YScSe in P4/nmm, #129 / SCAN / calculated E_gap: 0.00 eV
wulfenite (PbMoO4) in I41/a / revTPSS / C33: 92.3 GPa / C44: 25.0 GPa / C66: 38.0 GPa; vs experimental value: C33 = 95.2 GPa (experiment of Gabrielyan 1975), C44 = 26.7 GPa (wulfenite, 298 K), C66 = 33.7 GPa (wulfenite, 298 K)